First-principles data

Crystal, Space group, Case, Theory, Remark, Result, observed
BaHfSi3O9, "P-6c2, hexagonal", valence-band holes, HSE06 + SOC, -, "S (300 K, doping 1e+18 cm⁻³) 700 μV K⁻¹; S (300 K, doping 1e+19 cm⁻³) 502 μV K⁻¹; S (300 K, doping 1e+20 cm⁻³) 303 μV K⁻¹; S (300 K, doping 1e+21 cm⁻³) 111 μV K⁻¹", -
RbAgMgSe2, "Cmme, orthorhombic", -, r²SCAN+rVV10, -, Pugh's ductility index (B/G) 2.43; vl 2.85 km s⁻¹; transverse sound velocity 1.47 km s⁻¹; Debye velocity 1.64 km s⁻¹; ΘD 161 K; κ_min 0.35 W m⁻¹ K⁻¹, -
Zr4CoCuP2, "Pm, monoclinic", -, r2SCAN, -, bulk modulus B0 152 GPa, -
La4N2Te2S, "C2/m, monoclinic", -, r²SCAN + SOC, "The undoped crystal's own electrons and holes change the coefficient by 10 μV/K or more up to 10¹⁹ per cm³ at 900 K, and the second set's often at heavier doping and lower temperature too. Those values hang on the gap, and on giving electrons and holes the same relaxation time. r2SCAN usually makes a gap too narrow. HSE06 gives these bands a gap of 1.10 eV", ratio of electrical conductivity to relaxation time at 600 K without doping 0.0035 ×10¹⁸ per Ω m s; ratio of electrical conductivity to relaxation time at 900 K without doping 0.073 ×10¹⁸ per Ω m s, -
C6H20I4N2O2Pb, P21/c, -, r²SCAN+rVV10, -, electron effective mass along [010] 0.22 mₑ; electron effective mass along c 0.24 mₑ; effective mass of electrons normal to the (100) plane 44 mₑ, -
Hf4Pd, "I4/mmm, tetragonal", -, r2SCAN, -, unscreened free-carrier plasma energy ħω_p 3.71 eV; minimum unscreened ħω_p over polarizations 3.44 eV; energy of the lowest-lying plasmon 16.36 eV; localised surface plasmon Q factor (−ε1/ε2) for 633 nm light 0.14; solar energy absorption of an opaque layer 40 %; luminous transmittance T_lum for a 10 nm thin film 27 %, -
Cu(111) on a VB(101) substrate, -, -, r²SCAN+rVV10, -, work of separation W_sep 3.68 J/m2; work of adhesion (limited to the metal's work of cohesion) 3.68 J/m2; θc 11 degrees; interfacial distance 1.54 Å, -
BaW4O12, "Im-3m, cubic", -, r2SCAN, -, average volume per atom 13.6 A^3/atom, -
PrNi4Cd, "F-43m, cubic", -, r2SCAN, -, dNN(Ni–Ni) 2.47 Å; distance between the nearest nickel and cadmium atoms 2.94 Å; distance between the nearest praseodymium and nickel atoms 2.94 Å, -
Cs2PbMgI6, Fm-3m, -, r²SCAN+rVV10, -, average QTAIM atomic volume of Cs 44.2 Å3; average QTAIM atomic volume of Pb 25.1 Å3; average QTAIM atomic volume of Mg 6.5 Å3; average QTAIM atomic volume of I 53.1 Å3, -
CaAuAs, "P-6m2, hexagonal", -, PET-MAD-S 1.6 (machine-learned potential), -, lowest Γ-point phonon frequency excluding acoustic modes (imaginary reported as negative) 48.09 cm^-1, -
La3AgGa2, "P4/mmm, tetragonal", -, r2SCAN, -, L* (CIELAB colour) 83; redness (a*) -3; CIE 1976 b* coordinate 4; CIELAB chroma C* 5, -
Y2CoSn6, "Cmmm, orthorhombic", -, r2SCAN, -, ε1 at 633 nm 1.4; imaginary part of the dielectric constant at a wavelength of 633 nm 26, -
β-HfMo2O8, C2/c, -3% uniaxial strain along [100], PBEsol, without LO-TO splitting, ω_max(Γ) 1012 cm^-1, -
α2-Ti3Al(0001) grown on trigonal CaI2(0001), -, -, r²SCAN+rVV10, this method failed a lab check: work of separation, work of separation W_sep 0.63 J/m2, -
CsFeZrSe3, "P2_1/m, monoclinic", -, r²SCAN+rVV10, -, electric field gradient Vzz at Cs -8.97 ×10²¹ V/m²; Cs-site field-gradient asymmetry parameter 0.50; absolute value of the nuclear quadrupole coupling constant of cesium 0.744 MHz; highest nuclear quadrupole resonance frequency of cesium 0.155 MHz; electric field gradient Vzz at Fe -8.36 ×10²¹ V/m²; Fe-site field-gradient asymmetry parameter 0.33, -
Zr2Ti2Cu2O, "I4/mmm, tetragonal", -, r2SCAN, -, bulk modulus B0 149 GPa, -
La2PtCu, Amm2, "-3.6% biaxial strain in the (100) plane, other dimensions held", HSE06, -, lowest Γ-point phonon frequency excluding acoustic modes (imaginary reported as negative) 75.61 cm^-1, -
GaSi2, "P-1, triclinic", -, r2SCAN, -, density ρ 3.49 g/cm3; energy above the lowest-energy combination of other phases 26 meV/atom; cohesive energy (E_coh) 4.03 eV/atom; DOS(EF) 0.07 per eV per atom, -
GeTeSe, Pmm2, -, r²SCAN+rVV10, -, DOS(EF) 0.28 per eV per atom, -
ThSiO4, P21/c, -, r2SCAN, -, average volume per atom 12.4 A^3/atom, volume 12.38 Å³/atom (diffraction)
CuCrSbO6, P42nm, at 600 K, r²SCAN+U, -, phonon frequency below which 50% of the heat is carried 93 cm^-1; phonon frequency below which 90% of the heat is carried 242 cm^-1, -
SrFeBP2O8(OH)2, "C2/c, monoclinic", -, r²SCAN+U shifted to the HSE06 gap, -, refractive index at 589 nm for light polarized at 39° to a 1.70; refractive index at 12° from [001] at a wavelength of 589 nm 1.74; b-axis refractive index at 589 nm 1.75, -
MnRuPtAl, "F-43m, cubic", -, r2SCAN, -, mean Bader effective charge QB of Mn 0.90 e; mean Bader effective charge QB of Ru -1.07 e; mean Bader effective charge QB of Pt -1.88 e; mean Bader effective charge QB of Al 2.06 e, -